r²SCAN predicts that Pd8AuSb2 (Cm) has a DOS at the Fermi level of 0.45 per eV per atom.

GGA-PBEsol gives Zn5S4Te (P3m1) (-2% uniaxial strain along [1-100]) a strain energy of 2.268 meV/atom and an applied uniaxial stress (σ > 0 for tension) of -1.702 GPa.

r2SCAN+U gives Sr3Ca5Mn7FeO24 (Cm) an atomic volume of 10.7 Å³/atom.

r²SCAN predicts that SmPdAs (P6_3mc) has an unscreened Drude plasma energy of 1.63 eV, a lowest principal unscreened plasma frequency of 1.11 eV, an energy of the lowest plasmon mode of 13.79 eV, a solar-weighted absorptance of an optically thick sample of 52 %, a visible light transmission (VLT) through a 10 nm film of 23 % and a width of the hyperbolic region of 0.00 eV.

r²SCAN gives Sr2CaAg6 (P6/mmm) a volume-normalized absorption cross section of a small nanosphere in water (400–700 nm) of 30 μm²/μm³ and a volume-normalized absorption cross section of a small nanosphere in water (700–1350 nm) of 8.5 μm²/μm³.

GGA-PBE predicts that CsCl-type thallium(I) chloride has an atomic volume of 29.6 Å³/atom. Experimentally, it has a volume of 29.68 Å³/atom (diffraction).

HSE predicts that SnGeSi6 (P3m1) has a calculated E_gap of 0.40 eV.

r²SCAN gives Ba2VN3 (Cmce) a position of the strongest infrared absorption band of 678 cm⁻¹, a maximum IR mode intensity of 2781 km/mol, a total infrared absorption intensity of 8769 km/mol and a maximum polar LO phonon wavenumber of 913 cm⁻¹.

HSE predicts that Rb4Au2AsP (Amm2) has a calculated smallest valence-to-conduction band separation at the same k-point of 1.50 eV, a calculated band gap with SOC of 1.43 eV and a calculated Eg^dir (with SOC) of 1.43 eV.

PET-MAD-S 1.6 (machine-learned potential) gives CsRbSeF6 (P3m1) a frequency of the lowest Γ-point optical mode (negative values denote imaginary frequencies) of 69.49 cm⁻¹.

r2SCAN+U+rVV10 predicts that CoWTeO6 (P2_12_12) has a mean atoms-in-molecules (AIM) basin volume for Co of 9.6 Å3, a mean atoms-in-molecules (AIM) basin volume for W of 10.3 Å3, a mean atoms-in-molecules (AIM) basin volume for Te of 15.0 Å3 and a mean atoms-in-molecules (AIM) basin volume for O of 13.4 Å3.

r²SCAN gives Ca2YMgSe4 (P2/m) a Vzz(Y) of 1.16 ×10²¹ V/m², an Y quadrupolar asymmetry parameter ηQ of 0.67, a Vzz(Mg) of 0.22 ×10²¹ V/m², a Mg quadrupolar asymmetry parameter ηQ of 0.64, an unsigned quadrupole coupling constant (QCC) of Mg of 1.06 MHz and a highest pure quadrupole resonance frequency of magnesium of 0.297 MHz.